Formula & Space group & System & Functional & Remark & Result & experimental value \\
\hline
BaSrCa$_2$Ag$_4$ & R$\bar{3}$m & - & r2SCAN & - & average Bader volume per Ba atom 28.0 Å3; average Bader volume per Sr atom 20.4 Å3; average Bader volume per Ca atom 16.8 Å3; average Bader volume per Ag atom 36.8 Å3 & - \\
Ba$_2$HfTe$_2$S$_2$ & I4/mmm & - & r2SCAN+rVV10 shifted to the HSE06 gap & - & calculated optical absorption onset relative to E$_g$ 0.80 eV; optical absorption edge at 10 μm⁻¹ (direct transitions only) 2.26 eV; direct absorption coefficient at 589 nm 8.5 per μm; theoretical maximum power conversion efficiency of a 0.5 μm thick solar cell from direct absorption 12.3 % & - \\
RhSn$_4$ & P3$_1$21 & +2% (11$\bar{2}$0) biaxial strain & MACE-MPA-0 (machine-learned potential) & - & E$_{strain}$ 6.569 meV atom⁻¹; mean in-plane stress σ$_∥$ (positive = tensile) 2.161 GPa & - \\
HfV$_2$O$_6$ & C2/m & - & r2SCAN+U & - & root-mean-square displacement of Hf along one axis at 298 K 0.076 Å; root-mean-square displacement of V along one axis at 298 K 0.067 Å; root-mean-square displacement of O along one axis at 298 K 0.094 Å & - \\
Y$_2$MgRh$_4$Si$_3$ & P$\bar{4}$m2 & - & r2SCAN & metallic, and in good metals electrons carry most of the heat & B/G 3.60; longitudinal sound velocity 5.45 km/s; S-wave velocity V$_S$ 2.45 km/s; mean sound speed 2.77 km/s; characteristic Debye temperature Θ 321 K; minimum lattice thermal conductivity 0.88 W/m·K & - \\
SrCaO$_2$ & I4$_1$/amd & - & optB88-vdW & - & lowest zone-center optical phonon frequency (negative if imaginary) 143.3 1/cm & - \\
CrGaBr$_2$F & P4/mmm & antiferromagnetic order between adjacent (100) planes & HSE06 & doubtful & calculated E$_{gap}$ 1.21 eV & - \\
ZnBeGe$_2$N$_4$ & I$\bar{4}$ & $\mathrm{Mn_{Zn}}$ defect & r2SCAN with HSE06 band edges & - & trap level E$_t$ − E$_v$ (+3/+2) 0.20 eV; trap depth E$_c$ − E$_t$ (+3/+2) 3.63 eV; trap level E$_t$ − E$_v$ (+2/+1) 0.53 eV; trap depth E$_c$ − E$_t$ (+2/+1) 3.30 eV; trap level E$_t$ − E$_v$ (+1/0) 1.23 eV; trap depth E$_c$ − E$_t$ (+1/0) 2.60 eV & - \\
YPdPt2 & P4/mmm & - & r2SCAN & metallic, and in good metals electrons carry most of the heat & electronic thermal conductivity from the Wiedemann–Franz law at 300 K 56 W/m·K; B/G 2.54; longitudinal sound velocity 4.26 km/s; S-wave velocity V$_S$ 2.17 km/s; mean sound speed 2.43 km/s; characteristic Debye temperature Θ 280 K; minimum lattice thermal conductivity 0.72 W/m·K & - \\
ZnTe & - & valence-band holes & PBEsol on HSE06 bands+SOC & - & total density-of-states effective mass at 300 K 0.71 m₀; band-edge effective density of states at T = 300 K 1.5 ×10¹⁹ per cm³; model-predicted Seebeck coefficient α at a doping level of 1e18 cm⁻³ and T = 300 K 420 uV/K; PF_max (model, 300 K) 14 μW/(cm K²); electronic part of the relative permittivity (ε$_{el}$) 7.50; total dielectric constant (electronic + ionic) 10.0 & - \\
Na$_3$TaO$_4$ & P4$_1$22 & - & r2SCAN & - & V/N 12.0 A^3/atom & - \\
Pt$_2$TiIn & Pmmn & - & r2SCAN & - & ρλ along the worst axis 19.5 ×10⁻¹⁶ Ω m² & - \\
Y$_4$CuAu$_3$ & Pmm2 & - & r2SCAN & - & N(E$_F$) including spin-orbit coupling 0.70 per eV per atom & - \\
BaYbCo$_4$O$_7$ & Cc & - & r2SCAN+U & One structure of this formula that might lie lower, BaYbCo4O7 (from the Materials Project, space group Pna2_1, with 52 atoms in its primitive cell), went uncalculated, so the energy above the hull may be too low & E$_{hull}$ 0.0 meV atom⁻¹ & - \\
CoSbS & P2$_1$3 & - & HSE06 & - & calculated smallest direct gap 1.59 eV; calculated band gap including spin-orbit coupling 1.33 eV; calculated minimum vertical band gap in the presence of SOC 1.56 eV & CoSbS (Pbca): band gap 0.62 eV (single crystal, 10 K, absorption edge in optical conductivity), band gap 0.69 eV (undoped, from high-temperature resistivity, Arrhenius fit of resistivity) \\
CoRhIr2 & I-4m2 & - & r2SCAN & - & DOS at E$_F$ 0.93 per eV per atom & - \\